Simulation summary

[r²SCAN] Ba2Cu2O3 (space group C2/m), (111) surface: surface ionization potential = 3.48 eV
[r²SCAN] Cu₂₀Be₆Si (space group Fm3̄m): V/N = 10.8 Å3/atom
[r²SCAN + SOC] ordered HfSe₁.₅S₁.₅ (space group Pm), positive charge carriers (holes) (remark: The undoped crystal's own electrons and holes change the coefficient by 10 μV/K or more up to 10¹⁸ per cm³ at 600 K and up to 10¹⁹ at 900 K, and the second set's often at heavier doping and lower temperature too. Those values hang on the gap, and on giving electrons and holes the same relaxation time. r2SCAN usually makes a gap too narrow. HSE06 gives these bands a gap of 1.21 eV): S (600 K, doping 1e+18 cm⁻³) = 556 uV/K, S (600 K, doping 1e+19 cm⁻³) = 369 uV/K, S (600 K, doping 1e+20 cm⁻³) = 178 uV/K, S (600 K, doping 1e+21 cm⁻³) = 48 uV/K
[HSE06+D3] Pb3O4 (space group P42/mbc): theoretical direct gap Eg^dir = 2.26 eV
[PBEsol] Ba2GeO4 (space group Fddd): lowest zone-center optical phonon frequency (negative if imaginary) = 43.62 cm-1, average ε∞ = 3.521, n∞ (orientational average) = 1.876; vs measured: Ba2GeO4 (orthorhombic, Pnma): refractive index = 1.87 (at 589 nm, greatest principal value)
[HSE06] O₀.₆₆₆₇Hf₀.₃₃₃₃ glass, Hᵢ, averaged over sites (remark: this method failed its lab check; a learned potential made the glass; the carrier often lies away from the defect): transition level ε(1+/0) measured from the VBM = 4.92 eV, transition level ε(1+/0) measured down from the CBM = 0.71 eV, transition level ε(0/1-) measured from the VBM = 2.53 eV, transition level ε(0/1-) measured down from the CBM = 3.10 eV
[r²SCAN] PrRh₂B₂C (space group I4/mmm) (remark: 4f levels left out): theoretical band gap = 0.00 eV; vs measured: band gap = 0 eV (metallic, no gap)
[r²SCAN] La₆Ru₂In (space group C2/m): PDOS(EF) of lanthanum 5d orbitals per eV per atom of La = 0.82, PDOS(EF) of lanthanum 4f orbitals per eV per atom of La = 0.10, PDOS(EF) of ruthenium 4d orbitals per eV per atom of Ru = 0.51, PDOS(EF) of indium 5s orbitals per eV per atom of In = 0.042, PDOS(EF) of indium 5p orbitals per eV per atom of In = 0.60
[r²SCAN] NpSi (space group Pnma): mean interband ε″ (800–2500 nm) = 23
[r²SCAN+rVV10] Zn₀.₇₃Sn₀.₂₂In₀.₀₅O₁.₂₄₅ glass (remark: a learned potential made the glass; this method failed its lab check; its conductivities tend to be low): κAF at 600 K = 0.886 W m⁻¹ K⁻¹
[r²SCAN+rVV10 shifted to the HSE06 gap] C₄H₁₂N₆O₄S₂ (space group C2/c): real part of the refractive index for E ∥ b at 589 nm = 1.54, refractive index at 589 nm nearly normal to the bc plane = 1.90, refractive index at 589 nm at 5° to the c axis = 2.40
[r²SCAN] Pr₂Pd₂Pb (space group P4/mbm): N(EF) = 0.56 per eV per atom
[r²SCAN] W6RuC7 (space group P-6): K0 = 396 GPa
[r²SCAN+rVV10] RbErS₂(0001) [R3̄m] covered by MgTe₂O₅(010) [Pbcn]: interface separation energy = 0.217 J m-2, shortest distance across the interface = 2.90 Å, dipole-induced potential shift at the interface = 1.74 eV
[r²SCAN + SOC] MoAl3 (space group C2/m), electrons (remark: The undoped crystal's own electrons and holes change the coefficient by 10 μV/K or more up to 10¹⁹ per cm³ at 300 K, up to 10²⁰ at 600 K and up to 10²⁰ at 900 K, and the second set's often at heavier doping and lower temperature too. Those values hang on the overlap, and on giving electrons and holes the same relaxation time. HSE06 gives these bands a gap of 0.09 eV): S (300 K, doping 1e+18 cm⁻³) = -18 uV/K, S (300 K, doping 1e+19 cm⁻³) = -31 uV/K, S (300 K, doping 1e+20 cm⁻³) = -58 uV/K, S (300 K, doping 1e+21 cm⁻³) = -48 uV/K
[r²SCAN] MoMn₄Ga (space group F4̄3m): R(450 nm) = 58 %, R(550 nm) = 62 %, R(633 nm) = 65 %, R(650 nm) = 64 %